DFT results

Compound, Symmetry, System, Functional, Result, measured
sphalerite-type CdTe, -, -, PBE0, magnetic moment 0.00 μB/atom, -
Li5MgSiP, P-6m2, -, DFT-LDA, depth of absorption at 30.4 nm by TDDFT 626.8 nm; depth of absorption at 58.4 nm by TDDFT 101.2 nm; reflectance at 30.4 nm by TDDFT 0.02 %; reflectance at 58.4 nm by TDDFT 1.4 %; depth of absorption at 30.4 nm over that at 58.4 nm 6.2, -
BAlP₂, "P4̄m2, no. 115", -, DFT (PBEsol), elastic constant C13 74.32 GPa; elastic constant C33 238.0 GPa; elastic constant C44 87.59 GPa; Poisson's ratio (Hill average) 0.235; Vickers hardness (empirical estimate) 11.24 GPa; longitudinal speed of sound in a polycrystal 9.029 km/s, -
Ag₄K₃O₈, "Cmmm, no. 65", -, DFT (r2SCAN), largest atomic moment 0.10 μB; magnetisation 0.05 T; size of the spin polarisation at Fermi level 97 %; lead of parallel spins over the best other order 5 meV per magnetic atom, -
PbH₂, "P4₂/mnm, no. 136", -, HSE03, theoretical band gap 0.00 eV, -
Ga₂Be₂S₅, "P4̄, no. 81", -, hybrid DFT (HSE06), theoretical band gap 3.75 eV, -
NiFeP, "P2₁/m, no. 11", -, DFT (r2SCAN), density 7.14 g/cm³; energy above competing phases 13 meV/atom; cohesive energy 4.66 eV/atom; states at Fermi level 0.24 per eV per atom, -
PaUO5, Pmma, -, DFT (r2SCAN), volume 16.1 Å³/atom, -
SrBeF4, I41/a, -, DFT (r2SCAN), shear modulus 33.7 GPa; Young's modulus 88.8 GPa, -
ordered Hf₀.₇₅Zr₀.₂₅O₂, "Amm2, no. 38", -, HSE06@PBE, theoretical smallest direct gap 6.448 eV, -
NbHfN, "P4/nmm, no. 129", -, DFT (r2SCAN), "resistivity times mean free path, ρλ (in the basal plane) 12.07 10⁻¹⁶ Ω m²; resistivity times mean free path, ρλ (along c) 13.24 10⁻¹⁶ Ω m²; Poisson's ratio (Hill average) 0.270; longitudinal speed of sound in a polycrystal 5.816 km/s; transverse speed of sound in a polycrystal 3.265 km/s; elastic Debye temperature 448.3 K", -
Sn₃Ti₂, "Cmce, no. 64", -, DFT (r2SCAN), theoretical band gap 0.00 eV, -
CsF₃, "Cmcm, no. 63", -, "r2SCAN with independent particles and HSE06's gap, where absorption reaches 1 per μm", photon energy at which absorption reaches 1 per μm 4.24 eV, -
CrClF, "Pmmn, no. 59", -, r2SCAN+rVV10, theoretical least direct gap 1.30 eV, -
TiSnS3, P21/c, -, r2SCAN+rVV10, density 3.87 g/cm³; energy above competing phases 26 meV/atom; cohesive energy 4.61 eV/atom, -
Co₃Fe₃Si₂, "R3m, no. 160", "As-on-Si substitution (next to 5 Co and 3 Fe), 12.5% As-doped", DFT (PBE), net spin moment of the cell 43.41 μB; largest spin moment on one atom 2.825 μB, -
BeSiO3, Aem2, -, G0W0 with the Bethe-Salpeter equation (from r2SCAN), energy of the lowest direct exciton by G0W0 and the Bethe-Salpeter equation 8.49 eV; theoretical binding energy of the exciton that the optical gap counts 0.98 eV, -
Zr₃KC₂O₂, "R3̄m, no. 166", -, DFT (r2SCAN), density 5.58 g/cm³; energy above competing phases -3 meV/atom; cohesive energy 6.79 eV/atom; states at Fermi level 0.11 per eV per atom, -
Ge2SeS, Pmc21, -, hybrid DFT (HSE06), theoretical least direct gap 1.63 eV; density 4.63 g/cm³; energy above competing phases 63 meV/atom, "Ge2SeS (alloy, Pnma): smallest direct gap 1.38 eV (polarised absorption and photoreflectance)"
RbMnBr4, R-3, -, DFT (PBE), volume 35.2 Å³/atom, -
Al₃Rh₂Ru, "P3̄m1, no. 164", -, DFT (PBEsol), formation energy -0.99 eV/atom, -
Ni₉O₈F₂, "C2/m, no. 12", -, r2SCAN+U, volume 9.7 Å³/atom, -
zinc-blende BeS, F-43m, "+3% uniaxial strain along [111], other dimensions held", DFT (PBE), lowest optical phonon at the zone centre (negative if imaginary) 514.1 cm⁻¹, -
PrAg2Zn, Fm-3m, -, DFT (r2SCAN), density 8.23 g/cm³; energy above competing phases 125 meV/atom; states at Fermi level 1.02 per eV per atom, -